Task: give the experimental result for CeMg2Ag (Fm-3m, Z = 4, diffraction).
Answer: volume of the conventional unit cell 388.1 Å³, or 24.25 Å³ per atom

Task: give the experimental result for HC4SBr3 (Pna21, Z = 8, 91 K, diffraction).
Answer: volume of the conventional unit cell 1427 Å³, or 19.82 Å³ per atom

Task: give the experimental result for AgNiF3 (cubic perovskite, Pm-3m, 5 atoms per cell).
Answer: volume of the conventional unit cell 60.98 Å³, or 12.20 Å³ per atom

Q: What volume of the conventional unit cell has been measured for LiC12 (P6/mmm, 13 atoms per cell)?
A: 112.5 Å³, or 8.66 Å³ per atom.

Task: give the experimental result for BaNa2Ti2Si4O14 (Ima2, Z = 4, diffraction).
Answer: volume of the conventional unit cell 1167 Å³, or 12.68 Å³ per atom

Task: give the experimental result for Y2Fe17 (Th2Ni17 type, P63/mmc, 38 atoms per cell).
Answer: volume of the conventional unit cell 513.7 Å³, or 13.52 Å³ per atom

Q: What volume of the conventional unit cell has been measured for GdN (Fm-3m, Z = 4, 298 K)?
A: 124 Å³, or 15.49 Å³ per atom.

Task: give the experimental result for TiMn2 (C14, P63/mmc, 12 atoms per cell).
Answer: volume of the conventional unit cell 159.6 Å³, or 13.30 Å³ per atom

Task: give the experimental result for ZnNi (Pm-3m, 2 atoms per cell, diffraction).
Answer: volume of the conventional unit cell 24.6 Å³, or 12.30 Å³ per atom

Task: give the experimental result for Rb2TaCl6 (Fm-3m, 36 atoms per cell, single crystal, 296 K, single-crystal X-ray diffraction).
Answer: volume of the conventional unit cell 1024 Å³, or 28.45 Å³ per atom

Task: give the experimental result for Pb2NiTeO6 (cubic, Fm-3m, 40 atoms per cell).
Answer: volume of the conventional unit cell 506.3 Å³, or 12.66 Å³ per atom

Q: What volume of the conventional unit cell has been measured for ReO3 (cubic, Pm-3m, Z = 1)?
A: 52.73 Å³, or 13.18 Å³ per atom.

Q: What volume of the conventional unit cell has been measured for CeNiSn (Pnma, 12 atoms per cell, diffraction)?
A: 261.2 Å³, or 21.77 Å³ per atom.

Task: give the experimental result for GdCd3 (P63/mmc, 8 atoms per cell, powder X-ray diffraction).
Answer: volume of the conventional unit cell 187.4 Å³, or 23.42 Å³ per atom

Task: give the experimental result for GdS (NaCl structure, Fm-3m, 8 atoms per cell).
Answer: volume of the conventional unit cell 171.9 Å³, or 21.48 Å³ per atom

Q: What volume of the conventional unit cell has been measured for Cs2NbCuSe4 (Fddd, 64 atoms per cell, 293 K, X-ray diffraction)?
A: 2137 Å³, or 33.39 Å³ per atom.

Task: give the experimental result for LaRh3B (cubic perovskite, Pm-3m, 5 atoms per cell, 300 K, powder XRD).
Answer: volume of the conventional unit cell 76.87 Å³, or 15.37 Å³ per atom

Task: give the experimental result for HgSe (F-43m, 8 atoms per cell, diffraction).
Answer: volume of the conventional unit cell 223.9 Å³, or 27.98 Å³ per atom

Task: give the experimental result for TlNi2Se2 (ThCr2Si2-type tetragonal, I4/mmm, Z = 2, 300 K, powder XRD).
Answer: volume of the conventional unit cell 201.1 Å³, or 20.11 Å³ per atom

Task: give the experimental result for SiC (β (cubic), F-43m, Z = 4).
Answer: volume of the conventional unit cell 82.26 Å³, or 10.28 Å³ per atom

Task: give the experimental result for Nb3Ge (A15, Pm-3n, 8 atoms per cell, CVD, unirradiated, about 76 at% Nb, X-ray diffraction).
Answer: volume of the conventional unit cell 136 Å³, or 17.00 Å³ per atom

Q: What volume of the conventional unit cell has been measured for NiH12Cl2O6 (C2/m, 42 atoms per cell, 100 K, diffraction)?
A: 400.3 Å³, or 9.53 Å³ per atom.

Q: What volume of the conventional unit cell has been measured for BiSI (Pnma, Z = 4, powder X-ray diffraction)?
A: 364.8 Å³, or 30.40 Å³ per atom.

Q: What volume of the conventional unit cell has been measured for Au2MnIn (L21, Fm-3m, 16 atoms per cell, 298 K)?
A: 293.3 Å³, or 18.33 Å³ per atom.

Task: give the experimental result for Al2SiO5 (P-1, 32 atoms per cell, diffraction).
Answer: volume of the conventional unit cell 292.3 Å³, or 9.13 Å³ per atom

Q: What volume of the conventional unit cell has been measured for LaCr2Si2C (P4/mmm, Z = 1, polycrystal, powder XRD)?
A: 89.64 Å³, or 14.94 Å³ per atom.

Task: give the experimental result for InN (wurtzite, P63mc, Z = 2, powder X-ray diffraction).
Answer: volume of the conventional unit cell 61.51 Å³, or 15.38 Å³ per atom

Task: give the experimental result for Ti6O11 (P-1, 34 atoms per cell, diffraction).
Answer: volume of the conventional unit cell 357.8 Å³, or 10.52 Å³ per atom

Q: What volume of the conventional unit cell has been measured for WB3 (hexagonal, P63/mmc, Z = 4, 300 K, powder X-ray diffraction)?
A: 148.6 Å³, or 9.29 Å³ per atom.

Q: What volume of the conventional unit cell has been measured for CdCu2 (MgZn2 type (C14), P63/mmc, 12 atoms per cell)?
A: 170.2 Å³, or 14.19 Å³ per atom.

Q: What volume of the conventional unit cell has been measured for BaBPO5 (hexagonal, P3121, 24 atoms per cell)?
A: 305.9 Å³, or 12.75 Å³ per atom.

Q: What volume of the conventional unit cell has been measured for SnP2O7 (Pa-3, Z = 4, diffraction)?
A: 561.5 Å³, or 14.04 Å³ per atom.